r2SCAN meta-GGA run on fcc NpH2 finished: cohesive energy Ec = 3.57 eV per atom, total density of states (TDOS) at EF = 0.28 per eV per atom, unrenormalised electronic heat capacity coefficient = 1.95 mJ/(mol K²), crystal density = 10.43 g/cm^3, ΔEf with SOC = -0.519 eV per atom; vs measured: density 10.41 g/cm³ (fluorite), formation enthalpy -117.1 kJ/mol
r2SCAN meta-GGA run on MnIn12 in Im-3 finished: cohesive energy Ec = 2.47 eV per atom, total density of states (TDOS) at EF = 0.39 per eV per atom, unrenormalised electronic heat capacity coefficient = 11.8 mJ/(mol K²), crystal density = 7.36 g/cm^3
r²SCAN+rVV10 run on CuNpCsPo3 in No. 63 finished: cohesive energy Ec = 3.62 eV per atom, total density of states (TDOS) at EF = 0.37 per eV per atom, unrenormalised electronic heat capacity coefficient = 5.28 mJ/(mol K²), crystal density = 7.98 g/cm^3, ΔEf with SOC = -0.683 eV per atom
r2SCAN meta-GGA run on Na4NpTa3N8 in R-3m finished: cohesive energy Ec = 5.53 eV per atom, total density of states (TDOS) at EF = 0.17 per eV per atom, unrenormalised electronic heat capacity coefficient = 6.6 mJ/(mol K²), crystal density = 8.16 g/cm^3, ΔEf with SOC = -1.108 eV per atom
r2SCAN meta-GGA run on Pa4NpO10 (protactinium neptunium oxide) in No. 166 finished: cohesive energy Ec = 7.73 eV per atom, total density of states (TDOS) at EF = 0.36 per eV per atom, unrenormalised electronic heat capacity coefficient = 12.9 mJ/(mol K²), crystal density = 10.69 g/cm^3
r2SCAN meta-GGA run on FeB-type CuYb finished: cohesive energy Ec = 3.19 eV per atom, total density of states (TDOS) at EF = 0.81 per eV per atom, unrenormalised electronic heat capacity coefficient = 3.80 mJ/(mol K²), crystal density = 9.13 g/cm^3, ΔEf with SOC = -0.244 eV per atom
r2SCAN meta-GGA run on intermetallic VGaAl in No. 139 finished: cohesive energy Ec = 3.95 eV per atom, total density of states (TDOS) at EF = 0.36 per eV per atom, unrenormalised electronic heat capacity coefficient = 2.52 mJ/(mol K²), crystal density = 5.37 g/cm^3
r2SCAN meta-GGA run on intermetallic Hf2MnIr in No. 123 finished: cohesive energy Ec = 6.35 eV per atom, total density of states (TDOS) at EF = 0.28 per eV per atom, unrenormalised electronic heat capacity coefficient = 2.64 mJ/(mol K²), crystal density = 15.2 g/cm^3, ΔEf with SOC = -0.597 eV per atom
r2SCAN meta-GGA run on intermetallic MgIn4Sn in No. 15 finished: cohesive energy Ec = 2.44 eV per atom, total density of states (TDOS) at EF = 0.42 per eV per atom, unrenormalised electronic heat capacity coefficient = 5.88 mJ/(mol K²), crystal density = 6.50 g/cm^3, ΔEf with SOC = -0.010 eV per atom
r2SCAN meta-GGA run on ordered Rb0.5Na0.5N2 in No. 141 finished: cohesive energy Ec = 3.64 eV per atom, total density of states (TDOS) at EF = 0.34 per eV per atom, unrenormalised electronic heat capacity coefficient = 2.43 mJ/(mol K²), crystal density = 2.62 g/cm^3
r²SCAN+rVV10 run on Hg4I in C2/m finished: cohesive energy Ec = 0.99 eV per atom, total density of states (TDOS) at EF = 0.22 per eV per atom, unrenormalised electronic heat capacity coefficient = 2.55 mJ/(mol K²), crystal density = 10.57 g/cm^3, ΔEf with SOC = -0.083 eV per atom
r2SCAN meta-GGA run on intermetallic In6Sn5 in No. 12 finished: cohesive energy Ec = 2.72 eV per atom, total density of states (TDOS) at EF = 0.45 per eV per atom, unrenormalised electronic heat capacity coefficient = 11.7 mJ/(mol K²), crystal density = 7.02 g/cm^3, ΔEf with SOC = 0.073 eV per atom
r2SCAN meta-GGA run on bcc In finished: cohesive energy Ec = 2.37 eV per atom, total density of states (TDOS) at EF = 0.45 per eV per atom, unrenormalised electronic heat capacity coefficient = 1.06 mJ/(mol K²), crystal density = 7.16 g/cm^3; vs measured: In (body-centered tetragonal, I4/mmm): Sommerfeld coefficient 1.69 mJ/(mol K²); In (distorted fcc, I4/mmm): density 7.3 g/cm³; In (tetragonal, I4/mmm): cohesive energy 2.52 eV per atom
r2SCAN meta-GGA run on L21 InAu2Ce finished: cohesive energy Ec = 4.03 eV per atom, total density of states (TDOS) at EF = 0.58 per eV per atom, unrenormalised electronic heat capacity coefficient = 5.48 mJ/(mol K²), crystal density = 11.94 g/cm^3, ΔEf with SOC = -0.730 eV per atom
r2SCAN meta-GGA run on Nb3VMn4 in P4/mmm finished: cohesive energy Ec = 4.62 eV per atom, total density of states (TDOS) at EF = 0.51 per eV per atom, unrenormalised electronic heat capacity coefficient = 9.52 mJ/(mol K²), crystal density = 7.91 g/cm^3
r2SCAN meta-GGA run on intermetallic V2MoZn in No. 123 finished: cohesive energy Ec = 4.17 eV per atom, total density of states (TDOS) at EF = 0.33 per eV per atom, unrenormalised electronic heat capacity coefficient = 3.12 mJ/(mol K²), crystal density = 7.72 g/cm^3
r²SCAN+rVV10 run on Sc4Bi3Se in Cmmm finished: cohesive energy Ec = 4.47 eV per atom, total density of states (TDOS) at EF = 0.33 per eV per atom, unrenormalised electronic heat capacity coefficient = 6.32 mJ/(mol K²), crystal density = 7.32 g/cm^3, ΔEf with SOC = -1.057 eV per atom
r2SCAN meta-GGA run on intermetallic Nb4WMn5 in No. 123 finished: cohesive energy Ec = 4.91 eV per atom, total density of states (TDOS) at EF = 0.37 per eV per atom, unrenormalised electronic heat capacity coefficient = 8.8 mJ/(mol K²), crystal density = 9.85 g/cm^3, ΔEf with SOC = 0.075 eV per atom
r2SCAN meta-GGA run on intermetallic BaRh2Sn in No. 59 finished: cohesive energy Ec = 4.52 eV per atom, total density of states (TDOS) at EF = 0.64 per eV per atom, unrenormalised electronic heat capacity coefficient = 6.00 mJ/(mol K²), crystal density = 7.77 g/cm^3, ΔEf with SOC = -0.471 eV per atom
r2SCAN meta-GGA run on In10GaSn4 in I4/m finished: cohesive energy Ec = 2.61 eV per atom, total density of states (TDOS) at EF = 0.26 per eV per atom, unrenormalised electronic heat capacity coefficient = 9.2 mJ/(mol K²), crystal density = 6.32 g/cm^3, ΔEf with SOC = 0.048 eV per atom
r2SCAN meta-GGA run on intermetallic Ba8Al in No. 139 finished: cohesive energy Ec = 2.21 eV per atom, total density of states (TDOS) at EF = 0.97 per eV per atom, unrenormalised electronic heat capacity coefficient = 20.52 mJ/(mol K²), crystal density = 3.56 g/cm^3